Simulation summary

1. rock-salt NaH, at p = 12 GPa: PBEsol (remark: without LO-TO splitting) highest optical phonon frequency at Γ 831 cm-1; vs measured: NaH (Fm-3m) at ambient pressure: highest zone-centre phonon 500.3 cm⁻¹ (powder, zone-centre TO phonon)
2. triclinic Co₃CrO₄(OH)₄ (P1̄, no. 2): r2SCAN+rVV10 mass per unit volume 5.48 g/cm³, formation energy with respect to competing phases 76 meV/atom, crystal binding energy relative to isolated atoms 4.56 eV/atom